Computed values

Within r²SCAN with HSE06 band edges, Al incorporated on the Si sublattice in CaTiSiO₅ (calcium titanosilicate) (space group C2/c, monoclinic) (in the growth regime where the defect forms most readily) is found to have a defect formation energy at the valence band maximum (q = -1) of 2.89 eV.
AuAsO₄ (space group I4̄, tetragonal) was studied in DFT-r2SCAN, where its C16 equals -7.4 GPa.
Within HSE06+SOC, the Ga0.8125Al0.1875N–Ga0.375Al0.625N heterointerface grown on Ga0.8125Al0.1875N(101̄0) is found to have a CBO (Ga0.375Al0.625N − Ga0.8125Al0.1875N) of 0.454 eV, a theoretical band gap of Ga0.8125Al0.1875N of 3.62 eV and a theoretical band gap of Ga0.375Al0.625N of 4.43 eV.
Within r²SCAN+SOC, n-type conduction in MgBeTe₂ (space group I4̄2d, tetragonal) is found to have a Seebeck coefficient at 600 K and a carrier concentration of 1e+18 cm⁻³ of -467 uV/K, a Seebeck coefficient at 600 K and a carrier concentration of 1e+19 cm⁻³ of -273 uV/K and a Seebeck coefficient at 600 K and a carrier concentration of 1e+20 cm⁻³ of -120 uV/K.
A random solid solution of ZrSi₀.₇₅Ge₀.₂₅O₄ (space group I4₁/a, tetragonal) was studied in DFT-HSE06, where its theoretical bandgap equals 6.0 eV.
Within DFT-r2SCAN, Cu₃PSe₂S₂ (space group Pmn2₁, orthorhombic) (300 K) is found to have a lattice thermal conductivity along the a axis within a single 100 nm grain of 1.5 W/(m K), a grain-interior phonon thermal conductivity parallel to b at 100 nm grain size of 1.1 W/(m K) and a c-axis lattice thermal conductivity of a single 100 nm grain of 1.5 W/(m K).
In incorporated on the Sn sublattice in SnGeS₃ (space group P2₁/c, monoclinic) (in the growth regime where the defect forms most readily) was studied in r²SCAN+rVV10 with HSE06 band edges, where its defect formation energy at the valence band maximum (q = +1) equals 0.15 eV, its defect formation energy at the valence band maximum (q = 0) equals 0.91 eV and its defect formation energy at the valence band maximum (q = -1) equals 1.78 eV.
Within r²SCAN+rVV10, Ir₂NiAu₂ (space group R3̄m, rhombohedral) is found to have an average DOS within approximately ±0.2 eV of the Fermi level of 0.868 states/eV per atom, a spin polarization P close to the Fermi level of -23.21 % and a maximum spin magnetic moment on a single atom of 0.923 μ_B.
Within DFT-r2SCAN, Mn₂GeC (space group P6₃/mmc, hexagonal) is found to have a shear modulus of 96 GPa and an elastic modulus of 242 GPa.
Sc₃Co₈Al (space group R3m, rhombohedral) was studied in DFT-r2SCAN, where its average Bader charge of Sc equals 1.49 e, its average Bader charge of Co equals -0.67 e and its average Bader charge of Al equals 0.87 e.
Na2TlOsBr8 (space group P2/m) was studied in r²SCAN+rVV10 shifted to the HSE06 gap, where its nb(589 nm) equals 0.73, its n (λ = 589 nm, E at 36° to a) equals 2.39 and its 589 nm refractive index for polarization 34° off the c-axis equals 2.83.
Within DFT-r2SCAN, AgCrSe₂ (silver chromium diselenide) (space group R3m, rhombohedral) is found to have an average spin moment ms per Cr site including the moments it induces of 3 μ_B.
Cd₄Mn₆TeS₃Se₆ (space group Pm, monoclinic) (FM state) was studied in HLE17, where its total magnetic moment per atom equals 1.5 μB/atom.
Ag₄ZnGa₂ (space group Immm, orthorhombic) was studied in DFT-r2SCAN, where its CIE L* equals 88, its CIE 1976 a* coordinate equals 3, its CIELAB b* equals 0.00 and its C*ab equals 3.
Al on Ge's site in K2GeSe3 (space group P-1) (in the growth that favours it most) was studied in r²SCAN+rVV10 with HSE06 band edges (remark: further charges may be stable), where its formation energy with the Fermi level at midgap equals 0.43 eV.
Within DFT-PBEsol, YGaCO (space group R3̄m, rhombohedral) is found to have an elastic Debye temperature θD of 572.8 K.
Within DFT-r2SCAN, Y-211 (Y-211) (300 K) is found to have a κL of 3.9 W/(m K), a lattice contribution to thermal conductivity in the isotopically pure limit of 3.9 W/(m K), a lattice thermal conductivity κL for 100 nm grains of 2.8 W/(m K), a lattice contribution to the thermal diffusivity of 1.5 mm²/s, a volumetric heat capacity at constant volume of 2.53 MJ/(m³ K) and a heat-capacity-weighted phonon–phonon linewidth in per cent of frequency of 2.2.
Within r²SCAN+rVV10, ZnC₂O₄·2H₂O (space group C2/c, monoclinic) is found to have an average Bader charge of Zn of 1.43 e, an average Bader charge of H of 0.64 e, an average Bader charge of C of 1.75 e and an average Bader charge of O of -1.25 e.
Within G0W0+BSE, scheelite scandium orthovanadate ((001)-plane biaxial strain: +1.5%, cell clamped out of plane) is found to have an exciton binding energy (lowest direct state) of 0.806 eV, an optical gap (lowest bright exciton) of 3.508 eV and a refractive index at 589 nm including excitonic effects of 2.410.
SrFe₄Sb₁₂ (space group Im3̄, cubic) was studied in DFT-r2SCAN, where its vib. free energy (50 K) equals 26 meV per atom, its vib. free energy (100 K) equals 22 meV per atom, its vib. free energy (200 K) equals 0.0 meV per atom, its vib. free energy (298 K) equals -33 meV per atom, its vib. free energy (600 K) equals -177 meV per atom and its vib. free energy (1000 K) equals -429 meV per atom.
Ni₅B₂ (space group Cmmm, orthorhombic) ((100)-layered antiferromagnetic order) was studied in DFT-PBEsol, where its theoretical bandgap equals 0.0 eV.
Ba3Mg4Sn4 (space group Immm) was studied in DFT-r2SCAN, where its N(EF) equals 0.11 per eV per atom.
FrInTe₂ (space group P6₃/mmc, hexagonal) was studied in DFT-PBEsol (remark: doubtful), where its average high-frequency dielectric constant equals 10.03 and its direction-averaged n(0) equals 3.168.
Within DFT-r2SCAN, Na6(SO4)2ClF (space group Fm-3m) (at 300 K) is found to have a volumetric heat capacity at constant volume of 2.22 MJ/(m³ K).
Fe4NiPt5 (space group P4/mmm) was studied in DFT-r2SCAN, where its N(EF) including spin-orbit coupling equals 0.79 per eV per atom and its SOC-corrected cohesive energy equals 5.15 eV per atom.
As measured, unstrained Lu2S3 (R-3c) has a band gap of 3.2 eV. Lu₂S₃ (lutetium sesquisulfide) (space group R3̄m, rhombohedral) (in the unit cell of Sc₂S₃) was studied in HSE06+D3, where its theoretical bandgap equals 2.6 eV.
Within r²SCAN+rVV10, Cs3AcNp2Te6 (space group C2/m) is found to have a saturation magnetization of 0.18 T.
an AlZr/amorphous HfO₂ stack was studied in DFT-r2SCAN (remark: a learned potential made the glass; this method failed a lab check: effective work function on HfO₂), where its effective workfunction Φ_eff equals 3.46 eV.
An In vacancy in Ca₃InP₃ (space group Pnma, orthorhombic) was studied in DFT-HSE06 (remark: further charges may be stable), where its transition level (+1/+3) above Ev equals 0.32 eV, its transition level (+1/+3) below Ec equals 1.36 eV, its transition level (-3/+1) above Ev equals 0.72 eV and its transition level (-3/+1) below Ec equals 0.95 eV.
Within DFT-PBEsol, CdMg₃S₂Te₂ (space group Pm, monoclinic) is found to have a formation energy per atom of -0.9 eV per atom.
La₆RuAu₂O (space group P2₁/c, monoclinic) was studied in DFT-r2SCAN, where its formation energy per atom equals -1.0 eV per atom.
Ta on Ti's site in Ti2O(PO4)2 (space group P-1) (site 2i at 0.28 0.77 0.15) was studied in r²SCAN with HSE06 band edges (remark: further charges may be stable), where its number of unpaired electrons (q = +1) equals 0.00 and its number of unpaired electrons (q = 0) equals 1.